First-principles data

Task: estimate the r2SCAN+rVV10 result for amorphous germanium-tellurium-selenium (43 at.% Ge, 21 at.% Te and 36 at.% Se) (remark: a learned potential made the glass; this method failed its lab check; its conductivities tend to be low).
Answer: thermal conductivity at 300 K from Allen-Feldman theory 0.166 W m-1 K-1 and D_th at 300 K 0.122 mm²/s

Q: What does r2SCAN+rVV10 give for trigonal boron monosulfide (P-3m1, #164)?
A: The distance to the convex hull is 0.0 meV/atom, the E_coh per atom is 5.17 eV atom⁻¹ and the ρ_calc is 2.56 g/cm3.

Q: What does HSE06 + SOC give for holes in MgBeSi2P4 (I-4)?
A: The Seebeck coefficient at 600 K and a carrier concentration of 1e+18 cm⁻³ is 699 uV/K, the Seebeck coefficient at 600 K and a carrier concentration of 1e+19 cm⁻³ is 501 uV/K, the Seebeck coefficient at 600 K and a carrier concentration of 1e+20 cm⁻³ is 307 uV/K and the Seebeck coefficient at 600 K and a carrier concentration of 1e+21 cm⁻³ is 138 uV/K.

Task: estimate the PET-OMat-S (machine-learned potential) result for tetragonal SrZn2InSi (I4mm, #107).
Answer: lowest optical phonon frequency at Γ (imaginary shown as negative) 52.80 cm-1

Task: estimate the DFT (r2SCAN) result for FeAs2 (Pnnm).
Answer: volume 15.0 Å³/atom
Experimentally, it has a volume of 15.24 Å³/atom (diffraction).

Task: estimate the r2SCAN+U result for tetragonal AlVAsO6 (P42nm, #102).
Answer: shear modulus 155 GPa, elastic modulus 385 GPa, Poisson ratio 0.24, ρ_calc 4.98 g/cm3, inverse volume compressibility 248 GPa and A^U 0.78

Task: estimate the DFT (r2SCAN) result for HfSi2O6 (C2/c) (remark: without LO-TO splitting).
Answer: highest-frequency Γ mode without LO–TO splitting 1114 cm-1

Task: estimate the hybrid DFT (HSE06) result for Si on B's site in Cd2B2O5 (P-1) (site 2i at 0.33 0.33 0.66).
Answer: (+/−) level relative to the valence band maximum 4.04 eV and (+/−) level's depth below the conduction band minimum 0.31 eV